DFT results

According to GGA-PBEsol, MgS₆Se₂Zn₇ (P3m1) has a hole effective mass (harmonic mean over directions) of 0.395 m0.
According to r2SCAN meta-GGA, HfZr2I2Br4 (Cm) has an electron effective mass of 0.68 m0.
At the r2SCAN+rVV10 level, Au₃CuS₂ (R-3m) shows a volume of 22.9 Å³ per atom.
According to PBE+D3, CaF2 (Fm-3m) (-1% biaxial strain in the (111) plane) has a hole effective mass (harmonic mean over directions) of 2.004 m0, an E_strained − E_unstrained of 1.063 meV per atom and an average in-plane normal stress (+ tensile, − compressive) of -1.234 GPa.
According to HSE06 hybrid DFT, Al₂As₄BeSn (I-4) has a computed electronic band gap of 1.56 eV.
At the r2SCAN+rVV10 level, FeOCl (iron oxychloride) (I4/m) shows a volume of 15.6 Å³ per atom. In experiments on FeOCl (Pmmn), the volume is 16.47 Å³/atom (diffraction).
According to r2SCAN meta-GGA, Nb₂TaTi (Fm-3m) has a density ρ of 9.697 g cm⁻³, an average distance from each atom to its closest neighbor of 2.846 Å, a cell parameter a of 6.573 Å and a Nb-site bond length averaged over the 8 nearest neighbours of 2.846 Å.
According to r2SCAN+rVV10 fit to orders, Monte Carlo, MgMnS₂ (Imm2) (transition: Néel) has a Néel temperature T_N from a fit to the energies of magnetic orderings of 241 K.
At the GGA-PBE level, GeO₈Si₂Sn (P1) (+1.6% [001] uniaxial strain, lateral dimensions fixed) shows an E_strained − E_unstrained of 1.332 meV per atom and an axial stress under uniaxial loading (tensile positive) of 1.859 GPa.
According to GGA-PBEsol, Ga₃Nb (I4/mmm) (with the lattice vectors of NbAl₃) has a N(E) within ~0.2 eV of E_F of 0.161 states/eV per atom and an average electron speed at the Fermi level of 3.393 10⁵ m/s.
At the LAK level, AsBiY₂ (P4/mmm) shows a N(E) within ~0.4 eV of E_F of 0.088 states/eV per atom.
At the GGA-PBEsol level, Cu₂NbTi (Pmmm) shows a formation energy of 0.00 eV atom⁻¹.
At the vdW-DF-cx level, Bi₄TeTh (P4/nmm) shows a density ρ of 10.18 g cm⁻³ and a density of states at the Fermi level of 0.51 per eV per atom.
According to WC, w-BN (P63mc) (+0.75% shear strain between [11-20] and [0001]) has a hole effective mass (harmonic mean over directions) of 0.706 m0.
According to GGA-PBEsol, HgZn2S3 (I-4m2) has a stiffness matrix element C13 of 62.19 GPa, a stiffness matrix element C33 of 95.78 GPa, a stiffness matrix element C44 of 36.04 GPa, a ν_VRH of 0.339, a polycrystalline P-wave velocity of 4.366 km/s and a speed of sound (shear waves, polycrystal) of 2.154 km/s.
At the r2SCAN meta-GGA level, HfPt₆Ti (P4/mmm) shows a magnetic moment of 0.00 μB/atom.
According to HSE06 hybrid DFT, BiPaO4 (R-3m) has a computed lowest direct bandgap of 4.32 eV and a bandgap calculated with spin–orbit coupling (SOC) of 3.93 eV.
At the r2SCAN+U level, Ba₂BiFeO₆ (Fm-3m) shows a density ρ of 7.47 g cm⁻³ and an E_compound − E_competing phases of -26 meV per atom.
At the GGA-PBE level, Mg₄O₅Pd (R-3m) shows a compression modulus of 149 GPa.
At the r2SCAN meta-GGA level, MgSO4 (I-4) shows a density ρ of 1.95 g cm⁻³, an E_compound − E_competing phases of 63 meV per atom and a cohesive energy E_c of 4.73 eV atom⁻¹. Experimentally, MgSO4 (orthorhombic, Cmcm) has a density of 2.96 g/cm³. Experimentally, MgSO4 (phase not stated) has a cohesive energy of 2708.1 kJ/mol (298.15 K, atomisation enthalpy at 298 K).
At the r2SCAN, from the optical spectrum level, Ag₂Br₆Ir (P-31m) shows a Drude plasma energy ħω_p of 1.68 eV.
At the GGA-PBEsol level, cubic rubidium sulfide (+1.6% equibiaxial strain in (001)) shows a Voigt–Reuss–Hill shear modulus of 7.94 GPa, a modulus of elasticity (Hill average) of 20.55 GPa, an E_strained − E_unstrained of 1.053 meV per atom, an average in-plane normal stress (+ tensile, − compressive) of 0.549 GPa and a ν_VRH of 0.294.
At the r2SCAN meta-GGA level, HfLuO₆Ta (Pca2₁) shows a density ρ of 9.89 g cm⁻³ and a cohesive energy E_c of 7.54 eV atom⁻¹.
According to r2SCAN+U+rVV10, Sr2MnO3(OH) (P21) has a magnetic moment of 0.00 μB/atom.